First-principles data

Crystal, Space group, Method, Heat capacity at constant volume (50 K) [J/(mol K)], Heat capacity at constant volume (100 K) [J/(mol K)], Heat capacity at constant volume (200 K) [J/(mol K)], Heat capacity at constant volume (298 K) [J/(mol K)], Heat capacity at constant volume (600 K) [J/(mol K)], Heat capacity at constant volume (1000 K) [J/(mol K)], observed
CoO13Te6, P-1, r2SCAN+U, 84, 192, 326, 394, 466, 486, -
NiO6Sr2Te, I4/m, r2SCAN+U, 37, 95, 164, 199, 234, 243, -
HfMg6S8, Fm-3m, DFT-r2SCAN, 56, 178, 300, 338, 364, 370, -
AlS5ScSr2, Cmc21, DFT-r2SCAN, 48.6, 117.9, 181.8, 202.5, 218.7, 222.3, -
BiGd3O7, P-1, DFT-r2SCAN, 45, 107, 187, 224, 260, 268, -
FeLa4OS6, Cm, DFT-r2SCAN, 84, 175, 252, 276, 293, 298, -
Rb3SSe2, P-62m, r2SCAN+rVV10, 87.6, 123.6, 140.4, 145.2, 148.2, 149.4, -
As4CdSi2Zn, I-4, DFT-r2SCAN, 54.4, 109.6, 162.4, 180.8, 194.4, 197.6, -
Ba2Cr3O7Y, Pmmm, r2SCAN+U, 43, 121, 221, 265, 307, 317, -
NiPt(BO3)2, R-3, r2SCAN+U, 12, 47, 109, 150, 209, 232, -
CuO3Se, P21/c, r2SCAN+rVV10, 17.5, 43.5, 77.0, 95.5, 115.0, 121.0, "CuO3Se (orthorhombic, Pbca): heat capacity 97.8 J/(mol K) (298 K)"
CoTe2, P-3m1, r2SCAN+rVV10, 27.3, 52.5, 67.8, 71.4, 74.1, 74.4, "CoTe2 (Pnnm): heat capacity 75.24 J/(mol K) (298.15 K, adiabatic-shield calorimetry)"